Simulation summary

VCuZn2Ga2 (P4/mmm) was studied in r²SCAN, where its density equals 7.79 g/cm³, its energy above competing phases equals 76 meV/atom, its cohesive energy equals 2.98 eV/atom and its states at Fermi level equals 0.25 per eV per atom.

Within r²SCAN, GdCo4B4 (P42/n) is found to have a net magnetic moment of 0.00 μB per atom.

Within r²SCAN, CaZn3Ga2 (P6/mmm) is found to have a volume of 18.1 Å³ per atom.

LaMn (Pm-3m) was studied in r²SCAN, where its volume equals 27.5 Å³ per atom.

GdAgS2 (R-3m) was studied in r2SCAN+rVV10, where its calculated least direct gap equals 2.21 eV.

Within PBE+D3(BJ), a sheet of indium sulfide (In2S3) is found to have a formation energy of -0.59 eV per atom.

MgAl2Si2 (I-42d) was studied in r²SCAN, where its electronic permittivity by r2SCAN equals 14.76.

rock-salt NaBr (Fm-3m) (at 2 GPa) was studied in PBEsol (remark: without LO-TO splitting), where its highest zone-center phonon frequency equals 168 cm⁻¹. When NaBr (Fm-3m) is measured, the highest zone-centre phonon is 135 cm⁻¹ (film, far-infrared transmission).

Within r2SCAN, of the electrons alone, at long wavelengths, magnesium orthotitanate (Mg2TiO4) (Cmmm) is found to have a refractive index of 1.933 and a birefringence of 0.380. In experiments on Mg2TiO4 (cubic, Fd-3m), the refractive index is 1.959 (at 589 nm).

Within r²SCAN, an ordered TiGe0.5Si1.5(100) slab (C2) (8.4 Å film) is found to have a work function of 4.25 eV.

zircon-type ZrSiO4 (at 10 GPa) was studied in PBEsol (remark: without LO-TO splitting), where its highest zone-center phonon frequency equals 1054 cm⁻¹. When ZrSiO4 (zircon, tetragonal, I41/amd) at ambient pressure is measured, the highest zone-centre phonon is 1008 cm⁻¹ (Raman spectroscopy).

CaAuPb (Pmmn) was studied in r²SCAN, where its formation energy equals -0.67 eV per atom.

FeCrTeO6 (P-421m) was studied in r2SCAN+U, where its density equals 5.76 g/cm³ and its energy above competing phases equals 1 meV/atom.

Within r2SCAN, for the best-conducting or the mean polarisation, Li3BaCu2Si2 (R-3m) (wavelength: 633, thickness: 10) is found to have an energy of the lowest plasmon for the best-conducting or the mean polarisation of 2.78 eV.

Within r²SCAN, ScCu2Al (Fm-3m) is found to have a density of 5.66 g/cm³, an energy above competing phases of -17 meV/atom, a cohesive energy of 4.29 eV/atom and a states at Fermi level of 0.37 per eV per atom.

H–Si2–H (strain ε = −1.7%, electron density n2D = 1.5×10¹³ cm⁻²) was studied in r²SCAN, where its Stark shift of the gap equals -6 meV, its gate voltage equals 2.43 V and its capacitance-equivalent thickness equals 1.66 nm.

Within PBEsol, ZrTaB2 (P4/mmm) is found to have a density of states within about 0.2 eV of the Fermi level of 0.315 states/eV per atom, a mean Fermi velocity of 7.700 10⁵ m/s, a shear modulus (Hill average) of 132.3 GPa, a Young's modulus (Hill average) of 329.4 GPa, an elastic constant C11 of 376.4 GPa and an elastic constant C12 of 189.4 GPa.

Within r²SCAN, TaCo2Ir (I4/mmm) is found to have a density of 15.32 g/cm³, an energy above competing phases of 91 meV/atom, a cohesive energy of 6.37 eV/atom and a states at Fermi level of 0.34 per eV per atom.

A sheet of tin monoxide (SnO) (Pmn21) (1 layer) was studied in PBE+D3(BJ), where its cleavage energy equals 0.39 J/m².

Within PET-OMAD-S+D3(BJ) (machine-learned potential), O3-lithium cobalt oxide (-2% biaxial strain in the (10-10) plane) is found to have a mean lattice thermal conductivity at 300 K of 38.94 W/(m K), a lattice thermal conductivity across the c axis at 300 K of 52.62 W/(m K), a lattice thermal conductivity along the c axis at 300 K of 11.59 W/(m K) and a mean lattice thermal conductivity at 300 K with a single isotope of each element of 39.92 W/(m K). In experiments on unstrained LiCoO2 (R-3m), the thermal conductivity is 4 W/(m K) (polycrystal, 280 K, steady-state).

TiRe2Al (Fm-3m) was studied in BEEF-vdW, where its net magnetic moment equals 0.00 μB per atom.

Within PBEsol, Hf2Pd (I4/mmm) (+1% biaxial strain in the (001) plane) is found to have a lowest optical phonon at the zone centre (negative if imaginary) of 114.7 cm⁻¹, a resistivity from phonons at 300 K (in the basal plane) of 14.67 μΩ cm, a resistivity from phonons at 300 K (along c) of 16.56 μΩ cm, an electron-phonon coupling constant λ of 0.315 and an electrons' mean free path at 300 K of 8.897 nm.

LaMn12B6 (C2/m) was studied in r²SCAN, where its net magnetic moment equals 0.00 μB per atom.

Within r²SCAN, BaZnSi2O6 (C2/c) is found to have a density of 4.74 g/cm³, an energy above competing phases of 58 meV/atom and a cohesive energy of 5.81 eV/atom.